Q: What does r²SCAN give for lithium zinc phosphate (LiZnPO4) in I-4?
A: The volume per atom is 11.8 Å3/atom.
Experiment gives LiZnPO4 (Cc) a volume of 11.97 Å³/atom (diffraction).

Task: estimate the r2SCAN+rVV10 result for K3SbSeS3 in R3c (T/K = 300).
Answer: cubic anharmonic force as a percentage of the harmonic force at classical thermal displacements 23, four-phonon percentage of the total scattering rate of heat-carrying phonons 27 and percentage contribution of tunneling to thermal conductivity 40

Task: estimate the r²SCAN result for Au6TiSc5 in Immm.
Answer: Sc 3d PDOS at EF (states/eV/Sc atom) 0.80, Ti 3d PDOS at EF (states/eV/Ti atom) 1.36 and Au 5d PDOS at EF (states/eV/Au atom) 0.091

Q: What does G0W0 with the Wannier-Mott model (from r2SCAN) give for Al2MgSiP4 in I-42m (remark: with the binding by the Wannier-Mott model)?
A: The calculated optical band gap (G0W0-BSE) is 2.47 eV and the lowest G₀W₀-BSE excitation energy at Q = 0 is 2.47 eV.

Q: What does HSE give for AlNi4W in F-43m?
A: The calculated bandgap is 0.00 eV.

Task: estimate the HSE06 with r2SCAN's spin-orbit shift result for a vertical magnesium iodide/PtSTe heterostructure of monolayers.
Answer: calculated bandgap of the bottom layer 1.23 eV and calculated bandgap of the top layer 4.25 eV

Task: estimate the r²SCAN result for Sn2Pd2La in C2/m.
Answer: La 5d PDOS per atom integrated over occupied states 2.0, lanthanum 5d band centre (filled states only, Fermi level at zero) -2.11 eV, La 4f PDOS per atom integrated over occupied states 0.1, lanthanum 4f band centre (filled states only, Fermi level at zero) -1.78 eV, Pd 4d PDOS per atom integrated over occupied states 9.3 and palladium 4d band centre (filled states only, Fermi level at zero) -3.21 eV

Task: estimate the HSE result for interstitial Mn (Mn_i) diffusion in bixbyite scandium oxide in Ia-3 (2+ charge state, unpaired electrons: 5).
Answer: energy barrier for three-dimensional migration 1.12 eV

Task: estimate the r²SCAN result for La3AsN in R-3 (remark: the magnetic order is undecided).
Answer: largest atom-resolved magnetic moment 0.13 μ_B, magnetization 0.13 T and magnitude of the spin polarisation of the Fermi-level density of states 37 %

Q: What does r2SCAN+rVV10 give for C14H20Cl2N2Na2O7S2 in C2?
A: The hull distance is 270 meV atom⁻¹, the atomization energy per atom is 4.42 eV atom⁻¹ and the volumetric mass density is 1.72 g/cm^3.

Task: estimate the r²SCAN result for AmCdBa2O6 in Fm-3m.
Answer: hull distance 0.0 meV atom⁻¹, atomization energy per atom 4.90 eV atom⁻¹, volumetric mass density 7.64 g/cm^3 and formation energy with SOC -2.536 eV atom⁻¹

Q: What does r²SCAN give for CuLuSi in P63mc ((0001) in-plane biaxial strain of +3%, no out-of-plane cell relaxation)?
A: The lowest Γ-point phonon frequency excluding acoustic modes (imaginary reported as negative) is 92.26 cm-1.